First-principles data

## amorphous (SiO2)0.667(B2O3)0.3(K2O)0.033
r2SCAN+rVV10 results
remark: a learned potential made the glass; the cells have voids
mean Born charge (B): 2.21 e
mean Born charge (K): 1.20 e
mean Born charge (O): -1.57 e
mean Born charge (Si): 3.23 e

## Ca4 P2 Se1 (Fd-3m)
r2SCAN+rVV10 results
volume: 30.9 Å³/atom

## Fe7 Ge1 (I4/mmm)
r2SCAN meta-GGA results
log moment slope with log volume: 0.61
hydrostatic bulk modulus: 158 GPa

## Gd2AuGe (Amm2)
r2SCAN meta-GGA results
sizes of spin moments (with spin-orbit coupling, Gd): 7.10 μB
net spin moment (with spin-orbit coupling): 14.61 μB per formula unit

## Br1 O2 U1 (Cmcm)
r2SCAN+rVV10 results
calculated band gap: 1.01 eV

## Ba2 Bi4 In2 Sn1 (C2/m)
r2SCAN+rVV10 results
shear modulus: 14.0 GPa
Young's modulus: 36.6 GPa
Poisson ratio: 0.30
density: 7.87 g/cm³
hydrostatic bulk modulus: 29.7 GPa
universal anisotropy index: 1.0

## amorphous (Al2O3)0.418(SrO)0.411(HfO2)0.17
r2SCAN+rVV10 results
remark: a learned potential made the glass
harmonic heat capacity (500 K): 0.609 J/(g K)
harmonic heat capacity (600 K): 0.635 J/(g K)

## CaAgSnTe3 (P21/m)
r2SCAN+rVV10 results
nearest neighbours (Ag–Ag): 2.77 Å
nearest neighbours (Ag–Te): 2.84 Å
nearest neighbours (Sn–Te): 3.01 Å
nearest neighbours (Ca–Te): 3.23 Å

## Ag3 Pd2 Sn1 (C2)
HISS+SOC results
volume: 17.1 Å³/atom

## Au2 La1 Ni3 (P6/mmm)
r2SCAN meta-GGA results
absorption of a small sphere in water (400 to 700 nm): 17 μm²/μm³
absorption of a small sphere in water (700 to 1350 nm): 4.6 μm²/μm³

## Al2 Ca1 N6 Si2 Sr1 (P1)
r2SCAN meta-GGA results
energy above hull: 12 meV/atom
cohesive energy: 5.58 eV/atom
density: 3.71 g/cm³

## α-GeTe, Re substituting for Ge
r2SCAN+rVV10 with HSE06 band edges results
zero phonon line (electron capture at charge +1): 0.44 eV
relaxation energy (electron capture at charge +1): 0.08 eV
emission peak if radiative (electron capture at charge +1): 0.36 eV
emission width at 300 K (electron capture at charge +1): 0.15 eV

## La1 Na3 Np2 Se6 (C2/m)
r2SCAN+rVV10 shifted to the HSE06 gap results
calculated onset above band gap: 0.48 eV
onset of direct absorption at 10 per μm: 2.25 eV
direct absorption at 589 nm: 7.3 per μm
efficiency of an ideal solar cell 0.5 μm thick by direct absorption: 16.8 %

## Ag1 S8 Sc5 (F-43m)
r2SCAN meta-GGA results
net moment: 0.00 μB/atom

## Ba1 Ni2 P4 (Immm)
AM05 results
volume: 17.1 Å³/atom

## La3 O6 Y1 (R-3), (10-11) surface plane, half a plane of Y termination above O, from the bulk band edges
HSE06 hybrid DFT results
surface electron affinity: -0.71 eV

## 1T-Nb2CS2
r2SCAN+rVV10 results
mean Bader basin volume (Nb): 11.4 Å³
mean Bader basin volume (C): 12.0 Å³
mean Bader basin volume (S): 22.8 Å³

## Ag4 Br2 Cl5 (P-1)
r2SCAN+rVV10 results
plasma frequency: 2.02 eV
rms Fermi velocity: 3.04 ×10⁵ m/s
resistivity times mean free path: 42.2 ×10⁻¹⁶ Ω m²
lowest plasma frequency: 0.71 eV
highest plasma frequency: 3.33 eV
resistivity times mean free path along best axis: 16.9 ×10⁻¹⁶ Ω m²

## Co3 Fe1 Hf4 (I4/mmm)
r2SCAN meta-GGA results
permittivity at 633 nm (ε1): 11
permittivity at 633 nm (ε2): 15

## O8 Sn3 Zn2 (C2/m)
r2SCAN meta-GGA results
mean electron mass: 0.25 m_e

## Ca1 Cu2 O4 (I41/a)
r2SCAN+SOC results
remark: The undoped crystal's own electrons and holes change the coefficient by 10 μV/K or more up to 10¹⁸ per cm³ at 600 K and up to 10¹⁹ at 900 K, and the second set's often at heavier doping and lower temperature too. Those values, of which some even have their sign reversed, hang on the gap, and on giving electrons and holes the same relaxation time. r2SCAN usually makes a gap too narrow; The holes are so heavy that they may hop rather than move in bands, which the calculation assumes
undoped Seebeck coefficient with scattering by density of states (600 K): -791 μV/K
undoped Seebeck coefficient with scattering by density of states (900 K): -531 μV/K

## Cr(110) on YPO4(100) (zircon structure)
r2SCAN+rVV10 results
remark: this method failed a lab check: a work of adhesion's change between two substrates
work of separation: 1.16 J/m²
work of adhesion (at most twice the metal's surface energy): 1.16 J/m²
contact angle: 129 degrees

## LaCuOSe (P4/nmm)
optB88-vdW results
lattice constant a: 4.076 Å
lattice constant c: 8.801 Å
experimental value: a = 4.066, c = 8.812 Å

## Cu4 La1 P2 (R-3m)
r2SCAN meta-GGA results
width of hyperbolic range: 0.00 eV
mean interband ε2 from 800 to 2500 nm: 10